Formula & Symmetry & Case & measured & Functional & Result \\
\hline
NaOsF$_8$ & No. 129 & - & - & hybrid DFT (HSE06) & calculated least direct gap 2.85 eV \\
ordered Cd$_{0.2}$Zn$_{0.8}$S & No. 82 & - & Cd0.2Zn0.8S (alloy, F-43m): band gap = 3.25 eV (film, 190 nm, optical absorption) & hybrid DFT (HSE06) & calculated least direct gap 3.04 eV; calculated band gap with spin-orbit coupling 3.01 eV \\
TiOBr & No. 59 & cell and atomic positions from r²SCAN+U+rVV10 & band gap = 1.65 eV & CAM-B3LYP & calculated least direct gap 5.84 eV \\
Mg3Hg2Se5 & I-4m2 & - & - & r²SCANh & calculated least direct gap 1.48 eV; calculated band gap with spin-orbit coupling 1.39 eV; density 5.27 g/cm³; energy above competing phases 10 meV/atom \\